DFT results

Formula; Symmetry; System; experiment; Functional; Result
MgCrO4; Cmcm; -; -; r²SCAN+U; "theoretical density 3.22 g/cm3; E_compound − E_competing phases -82 meV atom⁻¹"
RbAu3Te2; P-3m1; -; -; r²SCAN+rVV10; "theoretical density 8.07 g/cm3; E_compound − E_competing phases 60 meV atom⁻¹; cohesion energy 3.22 eV per atom"
sodium rhodium sulfide NaRhS₂; R3̄m; -; -; r²SCAN+rVV10; "theoretical density 4.55 g/cm3; E_compound − E_competing phases 9 meV atom⁻¹; cohesion energy 4.20 eV per atom"
SrAg2Ge2; I4/mmm; Ba substituting for Sr, 1 in 5; -; DFT-r2SCAN; "a-axis lattice constant 4.495 angstrom; unit-cell parameter c 10.79 angstrom; mean distance between the dopant and its 16 nearest neighbours 3.479 angstrom; volumetric strain based on volume per atom 1.496 %"
lead hafnium fluoride PbHfF₆; R3̄m; -; -; DFT-r2SCAN; "theoretical density 7.23 g/cm3; E_compound − E_competing phases 82 meV atom⁻¹; cohesion energy 5.27 eV per atom"
ordered Mg₀.₅Cd₀.₅S; P3m1; +3% uniaxial strain parallel to [0001]; -; DFT-PBEsol; calculated minimum vertical band gap 1.788 eV
cubic Laves phase LaRh₂; -; -; -; PET-MAD-S 1.6 (machine-learned potential); "Voigt–Reuss–Hill shear modulus 43.44 GPa; VRH Young's modulus 117.7 GPa; C11 171.3 GPa; C12 116.5 GPa; C44 59.16 GPa; isotropic Poisson ratio (VRH) 0.354"
barium monoferrite (BaFe2S4); I4/m; -; -; DFT-r2SCAN; "maximum local magnetic moment 3.16 μ_B; saturation magnetic polarisation Js 0.00 T"
cesium tungsten chloride CsW₂Cl₇; I4/mmm; -; -; r²SCAN+U+rVV10; "maximum local magnetic moment 1.68 μ_B; saturation magnetic polarisation Js 0.00 T; FM stabilisation energy against the most favourable competing order -23 meV per magnetic atom"
potassium lanthanum titanium oxide KLaTi₂O₆; P4/mmm; (001) plane strained biaxially by -2.4%; -; DFT-PBEsol; static dielectric constant ε0 164.8
Na4OI2; I4/mmm; -; volume = 24.67 Å³/atom (diffraction); DFT-HSE06; atomic volume 24.9 Å³ per atom
lithium lutetium carbide LiLuC; P4/nmm; -; -; DFT-r2SCAN; magnetization M 0.00 μB/atom
iron cobalt arsenide Fe₂CoAs; P4/mmm; -; -; DFT-r2SCAN; atomic volume 12.5 Å³ per atom
rubidium telluride Rb₂Te₇; P4/m; -; -; r²SCAN+rVV10; "width of the transparency window above the lowest plasmon 0.28 eV; width of the photon-energy interval showing hyperbolic behaviour 2.41 eV; C* (CIE L*C*h) 0.00; L* value 84; CIE a* 0.00; b* 0.00"
CNNaO; R3m; (0001) plane strained biaxially by -0.75%; unstrained CNNaO (R3m): volume = 13.93 Å³/atom (diffraction); MACE-MPA-0 (machine-learned potential); atomic volume 14.9 Å³ per atom
indium phosphide InP; -; -2.25% uniaxial strain parallel to [001]; unstrained InP (F-43m): hole mass = 0.6 m_e (300 K); GLLB-SC; directionally averaged hole effective mass (harmonic mean) 0.176 m_e